Simulation summary

r2SCAN meta-GGA gives Mn4Au5Sn4 (space group No. 215) a calculated band gap of 0.0 eV.
GGA-PBEsol predicts that ordered TiNb0.5Ta0.5N2 (space group No. 65) (constrained to the Ti2NbVN4 lattice) has a calculated band gap of 0.0 eV.
HSE06 hybrid DFT gives RaPt (space group No. 225) a calculated band gap of 0.0 eV.
BLYP gives W2MoSi6 (space group No. 21) a calculated band gap of 0.0 eV.
HSE06 hybrid DFT predicts that ZnW2O5Cl4 (space group No. 119) has a calculated band gap of 1.4 eV.
HSE06 hybrid DFT predicts that K4HgO3 (space group C2/m) has a calculated band gap of 2.3 eV.
HSE06 hybrid DFT gives matlockite-type CaIF (space group P4/nmm) a calculated band gap of 5.2 eV.
DD-r2SCANH with spin-orbit coupling gives Tl6SnI10 (space group R3) a calculated band gap of 2.1 eV.
rev-vdW-DF2 predicts that SnNbS2 (space group No. 194) has a calculated band gap of 0.0 eV.
r2SCAN meta-GGA gives Ra2LuSbO6 (space group No. 225) a calculated band gap of 4.0 eV.
HSE06 hybrid DFT predicts that NaBiTe2 (space group No. 166) has a calculated band gap of 1.6 eV.
GW (G0W0 from PBE) predicts that wurtzite ZnS (space group P63mc) (+2.25% biaxial strain in the (0001) plane) has a calculated band gap of 3.3 eV. As measured, unstrained ZnS (2H, P63mc) has a band gap of 3.91 eV (2 K, gap at Gamma).
AM05 predicts that magnesium germanium nitride (space group No. 156) (under biaxial strain of +1.5% in the (0001) plane) has a calculated band gap of 0.0 eV. In the lab, MgGeN2 (Pna21) shows a band gap of 4.28 eV (film, optical transmittance).
HSE06 hybrid DFT predicts that K2SrTa2O7 (space group No. 139) has a calculated band gap of 3.6 eV. As measured, it has an optical gap of 3.8 eV (roughly, at an unstated temperature, by diffuse reflectance, on a powder).
DD-RSH-CAM with spin-orbit coupling gives SrLa2H8 (space group No. 139) a calculated band gap of 1.3 eV.
HSE06 hybrid DFT gives NaAlS2 (space group No. 140) a calculated band gap of 4.4 eV.
HSE06 hybrid DFT gives samarium oxychloride (space group No. 166) (remark: 4f levels left out) a calculated band gap of 5.5 eV. As measured, SmOCl (tetragonal layered, DyOCl-type, P4/nmm) has an optical gap of 4.74 eV (powder, diffuse reflectance spectroscopy).
r2SCAN meta-GGA predicts that LiMg2Ni2Sb2 (space group No. 160) has a calculated band gap of 0.0 eV.
HSE06 hybrid DFT predicts that InGaO3 (space group No. 33) has a calculated band gap of 3.4 eV. Experiment gives InGaO3 (β-Ga2O3 type, C2/m) a band gap of 3.3 eV (approximate).
r2SCAN meta-GGA gives LaNi4Al (space group No. 65) a calculated band gap of 0.0 eV.
HSE06 hybrid DFT gives Li3Sc2P3 (space group No. 166) a calculated band gap of 0.0 eV.
rev-vdW-DF2 gives CsAs4O6F (space group No. 38) a calculated band gap of 3.1 eV.
HSE06 hybrid DFT gives InSnSbO6 (space group No. 8) a calculated band gap of 2.7 eV.
r2SCAN+rVV10 gives Tl2AgFeBr6 (space group I4/m) a calculated band gap of 0.6 eV.
GGA-PBEsol predicts that SrSc2TiO6 (space group No. 155) has a calculated band gap of 2.2 eV.
revPBE gives hcp Hf (space group P63/mmc) (+1.5% shear strain between [0001] and [11-20]) a calculated band gap of 0.0 eV. Experiment gives unstrained Hf (hcp, P63/mmc) a band gap of 0 eV (a metal, no gap).
AM05 gives TaIr2Al (space group No. 123) a calculated band gap of 0.0 eV.
rev-vdW-DF2 predicts that H4S3Br2 (space group No. 5) has a calculated band gap of 1.8 eV.
r2SCAN meta-GGA predicts that NaPt6Zn4In (space group Cmmm) has a calculated band gap of 0.0 eV.
HSE06 hybrid DFT gives Sr2AlSbO6 (space group No. 123) a calculated band gap of 3.6 eV.
HSE06 hybrid DFT gives LiMgBN2 (space group No. 119) a calculated band gap of 3.8 eV.
HSE06 hybrid DFT gives KHBOF3 (space group No. 4) a calculated band gap of 8.6 eV.